Computed values

Compound; Symmetry; Case; Functional; Remark; Result; experiment
Lu2Ge2O7; P-1; Ge vacancy, site 2i at 0.3 0.33 0.73; HSE06 hybrid DFT; further charges may be stable; "(3+/2+) triple donor level above the valence band 0.80 eV; (3+/2+) triple donor level below the conduction band 4.50 eV; (2+/0) transition level above the valence band 1.85 eV; (2+/0) transition level below the conduction band 3.45 eV; (0/2−) transition level above the valence band 2.54 eV; (0/2−) transition level below the conduction band 2.77 eV"; -
half-Heusler SnCoZr; -; -; r2SCAN meta-GGA; -; atomic volume 19.4 Å^3/atom; SnCoZr (P-62m): volume 17.48 Å³/atom (diffraction)
SnGe3S2Se2; R3m, #160; biaxially strained by -1.5% in the (0001) plane, cell otherwise fixed; DFT (PBEsol); -; frequency of the lowest Γ-point optical mode (negative values denote imaginary frequencies) 57.75 cm^-1; -
CaLaF5; C2/c; -; r2SCAN meta-GGA; -; formation enthalpy -4.25 eV atom⁻¹; -
Cu2BaGeSe4; P3121, #152; substitutional Nd impurity at the Cu site; r2SCAN+rVV10 with HSE06 band edges; "further charges may be stable; 4f levels left out"; "(2+/0) transition level above the valence band 0.87 eV; (2+/0) transition level below the conduction band 0.80 eV; (0/2−) transition level above the valence band 1.53 eV; (0/2−) transition level below the conduction band 0.14 eV"; -
AlW4V; C2/m, #12; -; r2SCAN meta-GGA; -; "closest W–W contact distance 2.64 angstrom; nearest-neighbour V–W distance 2.67 angstrom; nearest-neighbour V–Al distance 2.72 angstrom"; -
V4Ti2As3N3; C2/c, #15; -; r2SCAN meta-GGA; -; "Ti-site Vzz -0.17 ×10²¹ V/m²; EFG asymmetry (Ti) 0.08; absolute value of eQV_zz/h at the titanium nucleus 1.04 MHz; highest ν_NQR(Ti) 0.222 MHz"; -
CdZn4Se4S; Imm2; Se on S's site, in the growth that favours it most; r2SCAN with HSE06 band edges; -; formation energy at the VBM for charge state 0 -0.08 eV; -
HgCd4S5; R3m; -; G₀W₀@r2SCAN; -; computed G0W0 band gap 1.66 eV; -
film of Si(111) (Fd-3m) on Ag3PSe4(010) (Pmn21); -; -; r2SCAN+rVV10; -; shortest distance across the interface 2.28 angstrom; -
NaAgZnF4; Imma; -; r2SCAN + SOC; -; "valence-band spin splitting 0.00 meV; linear-in-k valence-band spin-splitting parameter 0.00 eV Å; energy separation of the spin-split conduction bands 0.00 meV; spin-splitting coefficient αCB 0.00 eV Å"; -
CuMg2; Fddd, #70; -; BEEF-vdW, with its ensemble's spread; -; formation enthalpy -0.11 eV atom⁻¹; formation enthalpy -28.8 kJ/mol (298 K)